{"formula": "LaAl3(BO3)4", "sg": "R32", "case": "at 300 K", "xc": "r2SCAN", "frequency below which heat is carried in 100 nm grains (50%) [cm-1]": 129, "frequency below which heat is carried in 100 nm grains (90%) [cm-1]": 294}
{"formula": "VCsCl6", "sg": "C2/m", "xc": "r2SCAN", "lowest optical phonon at the zone centre (negative if imaginary) [cm⁻¹]": 31.55}
{"formula": "P4/nmm NdSF(001) on R-3m RbNdSe2(10-11)", "xc": "r2SCAN+rVV10 with HSE06 band edges", "remark": "4f levels left out", "valence offset (film less substrate) [eV]": -0.69, "conduction offset (film less substrate) [eV]": -1.14}
{"formula": "Sn2Ga4CoLa2", "sg": "I4/mmm", "xc": "r2SCAN", "electrons per atom (filled shells, Sn 5p)": 2.5, "band centre from the Fermi level (filled shells, Sn 5p) [eV]": -3.19}
{"formula": "Zn2CaN2", "sg": "P-3m1", "case": "geometry: r2SCAN", "xc": "DD-r2SCANH with spin-orbit coupling", "theoretical band gap [eV]": 2.08, "lab value": "band gap = 1.98 eV (trigonal, isostructural to CaMg2N2, ceramic, 10 K, photoluminescence)"}
{"formula": "Ti2FeCoIr2Ga2", "sg": "P-4m2", "xc": "r2SCAN", "log moment slope with log volume": 1.19, "hydrostatic bulk modulus [GPa]": 221}
{"formula": "CaZnSbF", "sg": "P4/nmm", "xc": "r2SCAN + SOC", "remark": "The undoped crystal's own electrons and holes change the coefficient by 10 μV/K or more up to 10¹⁹ per cm³ at 600 K and up to 10¹⁹ at 900 K, and the second set's often at heavier doping and lower temperature too. Those values, of which some even have their sign reversed, hang on the gap, and on giving electrons and holes the same relaxation time. r2SCAN usually makes a gap too narrow. HSE06 gives these bands a gap of 0.76 eV", "undoped Seebeck coefficient (a, 300 K) [μV/K]": -224, "undoped Seebeck coefficient (a, 600 K) [μV/K]": -111, "undoped Seebeck coefficient (a, 900 K) [μV/K]": -53, "undoped Seebeck coefficient (c, 300 K) [μV/K]": -711, "undoped Seebeck coefficient (c, 600 K) [μV/K]": -356, "undoped Seebeck coefficient (c, 900 K) [μV/K]": -229}
{"formula": "Ni2Fe", "sg": "C2/m", "xc": "r2SCAN", "field gradient Vzz (Fe) [×10²¹ V/m²]": -1.46, "field gradient's asymmetry (Fe)": 0.66}